Computed values

Cs6H2Br3F in C2/m
functional: r²SCAN+rVV10 shifted to the HSE06 gap
refractive index nb at 589 nm: 1.67
principal refractive index at 589 nm (50° from a): 1.67
refractive index at 589 nm at 35° to the c axis: 1.69

K2Sn(SH)6 in R-3
functional: r²SCAN+rVV10 shifted to the HSE06 gap
ordinary index no at 589 nm (E ⊥ c): 2.03
refractive index n in the crystallographic c direction at λ = 589 nm: 2.07

ZnCd2MgTe4 in I-4, #82
functional: r²SCAN+rVV10 shifted to the HSE06 gap
ordinary index no at 589 nm (E ⊥ c): 2.91
refractive index n in the crystallographic c direction at λ = 589 nm: 2.89

YNaSi2O6 in P2_1/c, #14
functional: r²SCAN shifted to the HSE06 gap
refractive index at 589 nm at 6° to the c axis: 1.62
refractive index nb at 589 nm: 1.62
n (λ = 589 nm, E nearly ⊥ bc): 1.64

Ag2BaSiSe2S2 in C2, #5
functional: r²SCAN+rVV10 shifted to the HSE06 gap
n (λ = 589 nm, E nearly ⊥ bc): 2.48
refractive index at 589 nm at 6° to the c axis: 2.70
refractive index nb at 589 nm: 2.70

AmLi3Br6 in C2, #5
functional: r²SCAN+rVV10 shifted to the HSE06 gap
refractive index at 589 nm at 11° to the c axis: 1.86
refractive index nb at 589 nm: 1.88
principal refractive index at 589 nm (32° from a): 1.88

SrCdO2H2Cl2 in P3m1, #156
functional: r²SCAN+rVV10 shifted to the HSE06 gap
ordinary index no at 589 nm (E ⊥ c): 1.78
refractive index n in the crystallographic c direction at λ = 589 nm: 1.76

Sr2SiO4 in P2_1/m, #11
functional: r²SCAN shifted to the HSE06 gap
refractive index nb at 589 nm: 1.73
refractive index at 589 nm at 47° to the c axis: 1.74
principal refractive index at 589 nm (31° from a): 1.75
observed: Sr2SiO4 (P21/c): refractive index 1.756 (at 589 nm, greatest principal value, immersion)